Simulation summary

Fe$_{3}$ScSi$_{2}$ [P6/mmm]; r²SCAN; cell volume per atom 13.4 Å3/atom
BaAmP$_{2}$O$_{8}$ [C2/c]; r²SCAN; 3p orbital population per P atom (occupied states) 1.0; centroid of the occupied P 3p PDOS (E$_{VBM}$ = 0) -5.20 eV; 2p orbital population per O atom (occupied states) 5.0; centroid of the occupied O 2p PDOS (E$_{VBM}$ = 0) -2.86 eV
AlN, carbon dopant on a nitrogen site; HSE (remark: C_N(+4) may not be converged); total spin moment for q = +4 1 μ_B
K3NaAg2SbBi [Pm], Pm order with 48% unlike pairs; r²SCAN; cell volume per atom 33.1 Å3/atom
BeO [P4$_{2}$/mnm], vacant oxygen site; HSE (remark: further charges may be stable); charge-state transition level (2+/+) referenced to the VBM 3.79 eV; charge-state transition level (2+/+) under the CBM 5.35 eV; charge-state transition level (+/0) referenced to the VBM 3.96 eV; charge-state transition level (+/0) under the CBM 5.18 eV; charge-state transition level (0/2-) referenced to the VBM 8.01 eV; charge-state transition level (0/2-) under the CBM 1.13 eV
(031) Pt$_{3}$Fe$_{13}$ surface [Amm2]; r²SCAN; surface energy σ 2.39 J/m²
In(IO$_{3}$)$_{2}$(OH)·H$_{2}$O [P$\bar{1}$]; r2SCAN+rVV10; D$_{calc}$ 4.76 g/cm3; energy relative to competing phases 6 meV atom⁻¹; atomization energy per atom 3.39 eV per atom
W2Ti4C5Si [P3m1]; r²SCAN; cell volume per atom 11.3 Å3/atom
SnNiMn [F$\bar{4}$3m]; r²SCAN; total DOS at the Fermi energy calculated with SOC 0.60 per eV per atom
Sr2LaMg9 [R-3m], (0001) surface, ending in half a plane of Mg over Sr; r²SCAN; outward shift δz of outer Mg atoms with respect to mid-slab -0.20 Å
C28H40N2 [P-1]; HSE; theoretical band gap 3.48 eV
Al$_{2}$CoMn [I4/mmm]; r²SCAN; bulk elastic modulus 140 GPa
PuLi$_{2}$SbSe$_{4}$ [P2/m]; HSE; theoretical band gap 1.33 eV
Sc$_{3}$YCa$_{3}$Te$_{8}$ [R$\bar{3}$m]; r2SCAN+rVV10; bulk resistivity times mean free path along the axis where the product is largest 41.8 ×10⁻¹⁶ Ω m²
YMg2Co9 [R-3m]; r²SCAN; ω$_{p}$ 3.96 eV; root-mean-square Fermi velocity 3.59 ×10⁵ m/s; figure of merit ρ$_{0λ}$ 14.4 ×10⁻¹⁶ Ω m²; smallest intraband plasma frequency 3.68 eV; Drude plasma energy (maximum over directions) 4.10 eV; best-axis ρλ 12.8 ×10⁻¹⁶ Ω m²
Fe$_{2}$CaCl$_{8}$ [C2/c]; HSE; theoretical band gap 3.62 eV
CsK2PuO5 [Immm]; r2SCAN+U; cell volume per atom 19.0 Å3/atom
shcherbinaite (V$_{2}$O$_{5}$), sulfur dopant on an oxygen site, 4e Wyckoff site, (x, y, z) = (0.25, 0.1, 0.49); HSE (remark: further charges may be stable); charge-state transition level (4+/3+) referenced to the VBM 1.43 eV; charge-state transition level (4+/3+) under the CBM 1.83 eV; charge-state transition level (3+/0) referenced to the VBM 2.41 eV; charge-state transition level (3+/0) under the CBM 0.85 eV
CdTe; r²SCAN; BTE-calculated LTC along the a axis at room temperature using r2SCAN 6.04 W/(m·K); lattice thermal conductivity along the b axis at room temperature (BTE, r2SCAN) 6.04 W/(m·K); lattice thermal conductivity along the c axis at room temperature (BTE, r2SCAN) 6.04 W/(m·K); phonon MFP at 50% of cumulative κ$_{L}$ at room temperature from the Boltzmann transport equation with r2SCAN 185.0 nm; isotopically pure average lattice thermal conductivity at room temperature (r2SCAN, BTE) 6.16 W/(m·K); four-phonon scattering rate of heat-carrying phonons normalized to their total rate at room temperature (Boltzmann equation, r2SCAN functional) 30.6 %; vs observed: thermal conductivity = 6.28 W/(m K) (lattice part), thermal conductivity = 5.222 W/(m K) (295 K, photopyroelectric diffusivity and effusivity)
Al$_{2}$Cu$_{4}$Mg$_{3}$ [C2/m]; r²SCAN; unscreened Drude plasma energy 4.90 eV; minimum principal-axis bare plasma energy ħω_p,min 4.68 eV; lowest plasmon energy 13.53 eV; plasmonic figure of merit −ε′/ε″ at 633 nm 0.57; fraction of incident sunlight absorbed by an opaque specimen 28 %; luminous transmittance T$_{lum}$ for a 10 nm thin film 18 %
MgSb [Pbca]; r2SCAN+rVV10 shifted to the HSE06 gap; theoretical energy difference ΔE (absorption onset minus band gap) 0.45 eV; direct-transition absorption onset at α = 10 × 10⁴ cm⁻¹ 1.68 eV; α$_{direct}$ at λ = 589 nm 29 per μm; limiting efficiency of a 0.5-micrometre-thick solar cell based on the direct absorption spectrum 17.1 %
Pt2AuZn3 [P4/mmm]; r²SCAN; lowest zone-centre optic mode frequency (negative when imaginary) 42.24 cm^-1
rock-salt BaO [Fm-3m], +0.5% biaxial strain in the (110) plane; GGA-PBEsol; theoretical smallest direct gap 1.861 eV; vs observed: unstrained BaO (NaCl type, Fm-3m): smallest direct gap = 3.98 eV (single crystal, 2 K, direct gap at X point)
AlRuMnV [F$\bar{4}$3m]; r2SCAN with spin–orbit coupling; V orbital moment for magnetization along the a axis -0.012 μ_B; Mn orbital moment for magnetization along the a axis 0.033 μ_B; Ru orbital moment for magnetization along the a axis 0.016 μ_B; Al orbital moment for magnetization along the a axis 0.002 μ_B
ScBa$_{2}$As$_{2}$ [Ibam]; r²SCAN; bulk elastic modulus 40 GPa
Sr$_{2}$SnS$_{4}$(100) covered by CuGaS$_{2}$(110); r2SCAN+rVV10; work of separation per unit area 0.681 J/m²; shortest distance across the interface 2.28 Å; interface dipole potential step ΔV 1.88 eV
HP-Bi$_{2}$O$_{3}$ [P31c]; r²SCAN; K/G 1.27; longitudinal acoustic velocity 2.97 km/s; shear wave velocity 1.84 km/s; average elastic wave velocity v$_{m}$ 2.03 km/s; Debye characteristic temperature 240 K; minimum lattice contribution to the thermal conductivity 0.58 W/(m·K); vs observed: Bi2O3 (α, P21/c): Debye temperature = 316 K
AuY$_{4}$TeS$_{2}$ [P2/m]; r²SCAN; R at λ = 450 nm 29 %; R at λ = 550 nm 39 %; R at λ = 633 nm 50 %; R at λ = 650 nm 53 %
GaCuMn [P6$_{3}$/mmc]; r²SCAN; V$_{zz}$(Mn) -2.08 ×10²¹ V/m²; quadrupole asymmetry parameter for manganese 0.23; abs(C$_{Q}$) for Mn 16.6 MHz; max. NQR freq. (Mn) 4.93 MHz; V$_{zz}$(Cu) 3.07 ×10²¹ V/m²; quadrupole asymmetry parameter for copper 0.38
Nb12PtAu3 [Pmmm]; r²SCAN; L* (CIELAB colour) 84; CIE 1976 a* coordinate -1; CIE b* 0.00; chroma (C*$_{ab}$) 1
TiSrBa$_{5}$O$_{8}$ [Immm]; HSE; average distance from Ba to its 6 nearest neighbors 2.686 Å
Y$_{2}$S$_{3}$ [Pnma], vacant sulfur site, Wyckoff position 4c at (0.27, 0.25, 0.19); r2SCAN with HSE06 band edges (remark: further charges may be stable); charge-state transition level (2+/+) referenced to the VBM 1.37 eV; charge-state transition level (2+/+) under the CBM 0.09 eV; charge-state transition level (+/0) referenced to the VBM 1.43 eV; charge-state transition level (+/0) under the CBM 0.02 eV